{"formula": "Li4GeS4 (Pnma, 36 atoms per cell, diffraction)", "source": "lab-measured", "unit cell volume [Å³]": 669.3}
{"formula": "ThMn2Ge2 (I4/mmm, Z = 2, X-ray powder diffraction)", "source": "lab-measured", "unit cell volume [Å³]": 182.3}
{"formula": "MnO (rocksalt, paramagnetic, Fm-3m, 8 atoms per cell, 300 K, quoted from earlier experiment)", "source": "lab-measured", "unit cell volume [Å³]": 87.87}
{"formula": "Bi3Te2S (alloy, P-3m1, 12 atoms per cell, least-squares refinement of published X-ray powder data)", "source": "lab-measured", "unit cell volume [Å³]": 376.7}
{"formula": "Tl2O3 (Ia-3, 80 atoms per cell, diffraction)", "source": "lab-measured", "unit cell volume [Å³]": 1172}
{"formula": "MnS (rock salt, Fm-3m, 8 atoms per cell, 130 K)", "source": "lab-measured", "unit cell volume [Å³]": 140.8}
{"formula": "LaSb (Fm-3m, Z = 4, diffraction)", "source": "lab-measured", "unit cell volume [Å³]": 273.4}
{"formula": "RbClO3 (R3m, hexagonal axes, 15 atoms per cell, diffraction)", "source": "lab-measured", "unit cell volume [Å³]": 262.7}
{"formula": "YCuSn (CaIn2 type, P63/mmc, Z = 2)", "source": "lab-measured", "unit cell volume [Å³]": 128.1}
{"formula": "C6H11O10N9 (P21, Z = 2, 173 K, diffraction)", "source": "lab-measured", "unit cell volume [Å³]": 712.7}
{"formula": "Nb5Si3 (β, tetragonal, I4/mcm, 32 atoms per cell)", "source": "lab-measured", "unit cell volume [Å³]": 506.5}
{"formula": "Sm2Ir2O7 (cubic pyrochlore, Fd-3m, Z = 8, powder, quoted from earlier report)", "source": "lab-measured", "unit cell volume [Å³]": 1100}